Within PBEsol+DMFT, orthorhombic CaFeF5 [Immm, #71] is found to have a largest local d moment surviving at long times in the paramagnet of 4.799 μB and a largest instantaneous d-shell moment m_inst of 4.818 μB.
tetragonal CaZrV2O8 [I-4m2, #119] was studied in DFT (r2SCAN), where its largest electro-optic tensor element rij equals 4.94 pm/V, its maximum n³r equals 43.3 pm/V and its highest n³r normalized by the relative permittivity in the field direction equals 3.02 pm/V.
orthorhombic Ba2YGaTe5 [Cmc21, #36] was studied in revPBE+D3, where its computed band-gap energy equals 0.4 eV. Experiment gives it a band gap of 1.08 eV (powder, diffuse reflectance).
A tin-on-indium substitution in double perovskite Sr2InNbO6 [P21/c, #14] was studied in hybrid DFT (HSE06) (remark: further charges may be stable), where its (+/-) level relative to the valence band maximum equals 4.56 eV and its (+/-) level's depth below the conduction band minimum equals 0.71 eV.
Cu6AlGe [P4/mmm] was studied in PET-OMat-S (machine-learned potential) (remark: without LO-TO splitting), where its highest phonon wavenumber at q = 0 (without LO–TO splitting) equals 279 cm⁻¹.
rhombohedral RbCu2PuBr6 [R-3, #148] was studied in r2SCAN+rVV10, where its NN Cu–Br separation equals 2.35 Å, its NN Pu–Br separation equals 2.88 Å and its NN Rb–Br separation equals 3.37 Å.
Within hybrid DFT (HSE06), cubic Mg2Si is found to have an ion-clamped dielectric constant of 12.9, a real part of the refractive index of 3.59, a Δn of 0.000, a below-bandgap Fresnel reflectance of 0.318 and an electronic polarizability αe of 12.1 Å³ per formula unit. Measurements on Mg2Si (Fm-3m) find an electronic permittivity of 13.3 (300 K, quoted from Madelung's handbook) and a refractive index of 4 (at 550 nm, approximate value).
orthorhombic Pb3(B3O7)(NO3) [Pnma, #62] was studied in DFT (r2SCAN), where its ΔEf equals -1.7 eV atom⁻¹.
orthorhombic Sc3Ir2Cu [Cmmm, #65] was studied in DFT (r2SCAN), where its elastic stiffness constant C44 equals 69.5 GPa, its elastic stiffness constant C55 equals 70.1 GPa and its elastic stiffness constant C66 equals 33.8 GPa.
Within BEEF-vdW, a (100)-oriented tetragonal Ti2Co surface [I4/mmm, #139] (thickness t = 11.8 Å) is found to have an electronic density of states near the Fermi level (within about 0.2 eV) of 1.079 states/eV per atom, a spin polarization near EF of -1.48 % and a maximum local spin moment of 0.737 μB.
tetragonal ordered Sn0.25Ge0.5Si0.25 [I-42d, #122] (at T = 300 K) was studied in DFT (r2SCAN), where its phonon frequency below which 50% of the heat is carried for a grain size of 100 nm equals 72 cm⁻¹ and its phonon frequency below which 90% of the heat is carried for a grain size of 100 nm equals 173 cm⁻¹.
Within r2SCAN+SOC, Ti3TaRu4 [P4/mmm] is found to have a computed band-gap energy of 0.0 eV.
orthorhombic Zn2Sn2As3P [Fmm2, #42] was studied in r2SCAN+rVV10, where its volumetric mass density equals 5.34 g/cm^3, its energy relative to competing phases equals 5 meV atom⁻¹ and its crystal binding energy relative to isolated atoms equals 3.13 eV atom⁻¹.
Within DFT (r2SCAN), orthorhombic Ag14InSb [Amm2, #38] is found to have a DOS at the Fermi level (SOC included) of 0.25 per eV per atom.
orthorhombic SrAgGa2Si [Imm2, #44] was studied in DFT (r2SCAN), where its reflectivity for light of wavelength 450 nm equals 57 %, its reflectivity for light of wavelength 550 nm equals 54 %, its reflectivity for light of wavelength 633 nm equals 48 % and its reflectivity for light of wavelength 650 nm equals 47 %.
tetragonal La3Ta2N5S2 [I4/mmm, #139] was studied in DFT (r2SCAN), where its n-type DOS effective mass equals 0.61 mₑ, its effective density of states at the conduction band edge at 300 K equals 1.2e+19 cm^-3, its E_CB2 − E_CB1 equals 0.18 eV, its effective mass of holes equals 1.1 mₑ, its hole DOS effective mass equals 2.6 mₑ and its VB effective density of states at 300 K equals 1.1e+20 cm^-3.
A lanthanum-on-yttrium substitution in orthorhombic Y2PdGa7 [C222, #21] (1 out of 6) was studied in DFT (PBEsol) (remark: doubtful: it relaxed to a cell whose proportions differ from the given one's by over 8%), where its electronic density of states near the Fermi level (within about 0.4 eV) equals 0.321 states/eV per atom.
Cmm2 V2MoO8(010) on P63/mmc SrCuAs(10-10) was studied in r2SCAN+rVV10 with HSE06 band edges, where its valence-band offset (V2MoO8 minus SrCuAs) equals -2.43 eV and its conduction-band offset (V2MoO8 minus SrCuAs) equals -1.01 eV.
Within DFT (r2SCAN), tetragonal Ti2Ni9Sn [P4/mmm, #123] is found to have an unscreened plasma energy of the conduction electrons of 1.96 eV, a lowest principal unscreened plasma frequency of 1.32 eV, a lowest plasmon excitation energy of 14.87 eV, a plasmonic figure of merit −ε′/ε″ at 633 nm of 0.25, a solar energy absorption of an opaque layer of 35 % and a visible light transmittance of a 10 nm film of 14 %.
Ba7Ta8O24 [P-3m1] was studied in DFT (r2SCAN), where its ΔEf equals -3.1 eV atom⁻¹.
triclinic Cs2Hg3Ge2S8 [P-1, #2] was studied in r2SCAN+rVV10, where its elastic stiffness constant C11 equals 51.2 GPa, its elastic stiffness constant C12 equals 15.3 GPa, its elastic stiffness constant C13 equals 13.7 GPa, its elastic stiffness constant C22 equals 32.3 GPa, its elastic stiffness constant C23 equals 10.4 GPa and its elastic stiffness constant C33 equals 31.0 GPa.
La(111) on VSi-ended V3Si(001) (A15 structure) was studied in r2SCAN+rVV10, where its work of separation (WoS) equals 2.96 J/m^2, its adhesion energy Wad (capped at twice the metal's surface energy) equals 1.70 J/m^2, its contact angle θ equals 0 deg and its separation between the metal and substrate slabs equals 2.42 Å.
Within HSE06 + SOC, conduction electrons in triclinic Ca5Ge3O11 [P-1, #2] is found to have a peak τ-scaled power factor σS²/τ at 300 K of 2.8 ×10¹⁰ W/(m K² s), a peak τ-scaled power factor σS²/τ at 600 K of 7.6 ×10¹⁰ W/(m K² s) and a peak τ-scaled power factor σS²/τ at 900 K of 13 ×10¹⁰ W/(m K² s).
Fm-3m LaS(100) on I-42d CdSnP2(100) was studied in r2SCAN+rVV10 with HSE06 band edges (remark: this method failed a lab check: a barrier's change between two metals on one substrate), where its n-SBH equals 0.76 eV and its p-SBH equals 0.44 eV.
Within DFT (r2SCAN), monoclinic Hf2V3Si4 [P21/c, #14] is found to have a ΔEf of -0.8 eV atom⁻¹.
Within DFT (LDA), Ge3Si2C3 [Fmm2] is found to have a lowest ω_opt(Γ) (< 0 if imaginary) of 175.4 cm⁻¹.
SrPtSi2 [Cmcm] was studied in DFT (r2SCAN), where its DOS at the Fermi level (SOC included) equals 0.39 per eV per atom.
C7H14ClNS2Sn [P-1] was studied in r2SCAN+rVV10, where its elastic stiffness constant C24 equals -0.6 GPa, its elastic stiffness constant C25 equals -0.6 GPa, its elastic stiffness constant C26 equals -1.7 GPa, its elastic stiffness constant C34 equals -4.8 GPa, its elastic stiffness constant C35 equals -0.1 GPa and its elastic stiffness constant C36 equals 2.1 GPa.
Cu2Au4AlSb [R-3m] was studied in DFT (r2SCAN), where its mean Bader charge on copper atoms equals 0.35 e, its mean Bader charge on gold atoms equals -0.79 e, its mean Bader charge on aluminum atoms equals 1.99 e and its mean Bader charge on antimony atoms equals 0.48 e.
Within r2SCAN+U, orthorhombic BaEr2NiO5 [Immm, #71] (remark: 4f levels left out; 4f moments left out) is found to have a pressure coefficient of the band gap dE_g/dP of -27.7 meV/GPa, a computed ∂Eg/∂(ln V) of 4.19 eV, a computed volume deformation potential of the minimum direct band gap of 3.15 eV, a volume dependence of the magnetic moment, ∂ln m/∂ln V of 0.05 and a K of 151 GPa.
Within DFT (r2SCAN), hexagonal Hf6FeSn2 [P-62m, #189] is found to have a partial DOS of Hf 5d states at EF per eV and Hf atom of 0.81, a partial DOS of Fe 3d states at EF per eV and Fe atom of 0.86, a partial DOS of Sn 5s states at EF per eV and Sn atom of 0.011 and a partial DOS of Sn 5p states at EF per eV and Sn atom of 0.16.
Within PET-OMAD-S (machine-learned potential), monoclinic Ge3Sn2S3Te2 [Cm, #8] is found to have a G_VRH of 19.98 GPa, a polycrystalline Young's modulus (Hill) of 51.03 GPa, a νH of 0.277, a longitudinal wave velocity of the polycrystalline aggregate of 3.410 km/s, a transverse sound velocity vt of the polycrystalline aggregate of 1.894 km/s and a Debye temperature from elastic wave velocities of 217.6 K.